Within DFT (r2SCAN), CaAg intermetallic [Cmcm] is found to have a V/N of 27 Å³/atom. In experiments on it, the volume is 27.05 Å³/atom (diffraction).

Li2ZrN2 (lithium zirconium nitride) [P-3m1] (600 K) was studied in DFT (r2SCAN), where its phononic part of the thermal conductivity for heat flow along the crystallographic a axis equals 7.1 W/mK, its b-axis lattice thermal conductivity equals 7.1 W/mK and its lattice thermal conductivity along [001] equals 3.8 W/mK.

Within DFT (r2SCAN), LaSeS [I4/mmm] is found to have a real dielectric function ε_1(633 nm) of 0.78 and an imaginary part of the dielectric function at 633 nm of 1.5.

Within GW (G0W0@r2SCAN), Ag2SiO3 [P212121] is found to have a calculated lowest direct bandgap of 2.34 eV, a quasiparticle weight at the valence band maximum of 0.75, a quasiparticle weight at the conduction band minimum of 0.80, a calculated E_g^SOC of 2.33 eV and a calculated direct gap E_g,dir with spin-orbit coupling included of 2.33 eV.

CaSn2S3 (calcium tin sulfide) [P-3m1] was studied in DFT (r2SCAN), where its directional harmonic mean hole mass ⟨1/m_h*⟩⁻¹ equals 0.208 m0 and its optical transition energy (median) equals 3.671 eV.

Within DFT (r2SCAN), ScHfCoSi2 [C2/m] is found to have an avg. Bader charge (Sc) of 1.55 e, an avg. Bader charge (Hf) of 1.34 e, an avg. Bader charge (Co) of -0.83 e and an avg. Bader charge (Si) of -1.03 e.

Within DFT (r2SCAN), CaMnGe [P4/nmm] is found to have a 3d-projected electron count per Mn site in the occupied bands of 5.5, a centroid of the occupied Mn 3d PDOS (E_VBM = 0) of -3.43 eV, a 4s-projected electron count per Ge site in the occupied bands of 1.6, a centroid of the occupied Ge 4s PDOS (E_VBM = 0) of -8.68 eV, a 4p-projected electron count per Ge site in the occupied bands of 4.1 and a centroid of the occupied Ge 4p PDOS (E_VBM = 0) of -2.40 eV.

Within DFT (r2SCAN), the (10-10) facet of ScRhGe (scandium rhodium germanide) [P-62m] (terminated by Sc over Ge) is found to have an electron work function of 3.8 eV.

Sr4Ag3Ge (strontium silver germanide) [Pmm2] was studied in DFT (r2SCAN), where its principal EFG component V_zz at the Ge site equals -8.93 ×10²¹ V/m², its asymmetry parameter η of the Ge EFG tensor equals 0.40, its absolute value of eQV_zz/h at the germanium nucleus equals 42.3 MHz and its Ge NQR frequency ν_NQR (highest line) equals 6.96 MHz.

ordered Zr2.5Ti2.5Ge3 [Amm2] was studied in DFT (r2SCAN), where its shortest Ti–Ge bond length equals 2.65 Å, its distance between nearest titanium atoms equals 2.68 Å and its shortest Zr–Ge bond length equals 2.71 Å.

Within LAK, V6MoFe intermetallic [Pm-3] (remark: doubtful: it includes the strain energy of another functional's geometry) is found to have a structural energy difference relative to the P4/mmm form of 78.13 meV atom⁻¹.

Within DFT (r2SCAN), the (11-20) facet of Zr2VC (zirconium vanadium carbide) [P63/mmc] (film thickness 8.0 Å) (remark: doubtful: the cells may differ in a second way, such as a distortion that only some of them made, so their differences needn't come from the stated change) is found to have a largest on-site spin moment of 2.206 Bohr magnetons.

Within DFT (r2SCAN), MgTa2C (magnesium tantalum carbide) [P63/mmc] is found to have an e-ph resistivity at 300 K (I ∥ ab) of 35.56 μΩ-cm, a c-axis electron-phonon resistivity at 300 K of 28.18 μΩ-cm, a dimensionless electron–phonon coupling λ_el-ph of 0.186 and an electron mean free path λ (300 K) of 11.78 nm.

V2O3 (vanadium oxide) [P-1] was studied in r2SCAN+U, where its antiferromagnetic-to-paramagnetic transition temperature equals 115 K, its T_MFA equals 193 K, its Curie-Weiss temperature θ_CW equals 13 K, its magnon bandwidth equals 72 meV, its fastest spin-wave speed equals 6.8 km/s and its spin-wave velocity along the slowest direction equals 1.3 km/s. Experiment gives V2O3 (R-3c) a Néel temperature of 150 K (coincides with metal-semiconductor transition). Experiment gives V2O3 (phase not stated) a Curie-Weiss temperature of -600 K (metallic phase above 168 K, magnetic susceptibility).

Within r2SCAN+rVV10, Pb2Zr3S8 (lead zirconium sulfide) [C2/m] is found to have a bulk-to-shear modulus ratio of 3.06, a longitudinal acoustic velocity of 4.14 km/s, a speed of sound (transverse waves) of 1.98 km/s, an average sound velocity of 2.22 km/s, a Debye temperature of 226 K and a minimum phonon thermal conductivity of 0.52 W/mK.

a KTa0.25Sb0.75O3/YScO3 heterostructure on a (001) YScO3 substrate was studied in a dielectric-dependent hybrid with spin–orbit coupling, where its ΔE_v (first layer relative to the second layer) equals -0.675 eV, its calculated energy gap of the first layer equals 3.349 eV and its calculated energy gap of the second layer equals 6.718 eV.

SrSb2 [Cmm2] was studied in r2SCAN+rVV10, where its avg. Bader charge (Sr) equals 1.38 e and its avg. Bader charge (Sb) equals -0.69 e.

Within r2SCAN+rVV10, Mo3Te3Se [R-3] is found to have a calculated band gap of 0.0 eV.

bixbyite-type Cr2O3 was studied in r2SCAN+U, where its 3d-projected electron count per Cr site in the occupied bands equals 4.1, its centroid of the occupied Cr 3d PDOS (E_VBM = 0) equals -2.83 eV, its 2p-projected electron count per O site in the occupied bands equals 5.0 and its centroid of the occupied O 2p PDOS (E_VBM = 0) equals -4.39 eV.

HfSe2 (hafnium selenide) [P-3m1] was studied in r2SCAN's bands fitted to HSE06's (with spin-orbit coupling), where its bandgap of the input band structure (HSE06 with SOC) equals 0.65 eV.

Within DFT (r2SCAN), Sc2FeCuC [P4/mmm] is found to have a bulk resistivity times mean free path along the axis where the product is largest of 25.6 ×10⁻¹⁶ Ω m².

Sr2AlAsO6 [Fm-3m] (+2% [111] uniaxial strain, lateral dimensions fixed) was studied in r2SCAN+D3(BJ)-ATM, where its lowest Γ-point phonon frequency excluding acoustic modes (imaginary reported as negative) equals 116.8 cm⁻¹, its mean high-frequency relative permittivity equals 3.828 and its orientationally averaged refractive index in the long-wavelength limit equals 1.956.

A vacant Li site in Rb2Li14Pb3O14 (rubidium lithium lead oxide) [Immm] (Wyckoff position 16o (0.23, 0.34, 0.13)) was studied in hybrid DFT (HSE06) (remark: further charges may be stable), where its (+1/0) thermodynamic transition level above the valence band edge equals 0.54 eV, its (+1/0) thermodynamic transition level below the conduction band edge equals 2.88 eV, its (0/-1) thermodynamic transition level above the valence band edge equals 0.89 eV and its (0/-1) thermodynamic transition level below the conduction band edge equals 2.54 eV.

Within r2SCAN+rVV10, a NiAl(110)/polar orthorhombic hafnia-type ZrO2(110) stack is found to have an interlayer distance at the interface of 1.96 Å.

Within hybrid DFT (HSE06), ZnAlON [Pmn21] is found to have a calculated lowest direct bandgap of 3.65 eV.

Al on Si's site next to B on Si's site in 3C-SiC [F-43m] was studied in hybrid DFT (HSE06), where its association energy (positive means attraction) for Fermi level in the middle of the gap equals -0.48 eV and its association energy (positive means attraction) for Fermi level at the conduction band minimum equals -0.48 eV.

AcCrS3 (actinium chromium sulfide) [Pnma] was studied in a calculation of effective masses (r2SCAN on HSE06's structure, without spin-orbit coupling), where its mean hole effective mass m_h* equals 0.85 m0, its m_h* along the lightest direction equals 0.38 m0, its hole effective mass in the heaviest direction equals 2.33 m0, its m*_DOS,h equals 1.22 m0, its separation ΔE between the top valence band and the next lower band at the hole band edge equals 0.18 eV and its minimum splitting between the top two valence bands near the VBM equals 0.10 eV.

The (116) surface of PrNi2Sn2 [I4/mmm] (no spin) was studied in DFT (r2SCAN), where its electron work function equals 4.0 eV.

rock-salt BaO [Fm-3m] (on the r2SCAN structure) was studied in evGW0, where its calculated lowest direct bandgap equals 4.06 eV. In the lab, BaO (Fm-3m) shows a smallest direct gap of 3.98 eV (NaCl type, single crystal, 2 K, direct gap at X point).

TlErSe2 (thallium erbium selenide) [R-3m] was studied in hybrid DFT (HSE06), where its thermoelectric power of the undoped crystal at 900 K with density-of-states scattering equals 884 μV K⁻¹.

a-Zr0.62Nb0.38O2.19 was studied in r2SCAN+rVV10 (remark: a learned potential made the glass), where its density equals 5.140 g cm⁻³, its tensile modulus equals 118.368 GPa, its mean cation coordination number equals 6.243, its average bond length equals 2.078 Å and its energy of formation ΔE_f equals -3.328 eV/atom.

CaFeS2O8 [C2/m] was studied in LAK, where its largest on-site spin moment equals 3.699 Bohr magnetons.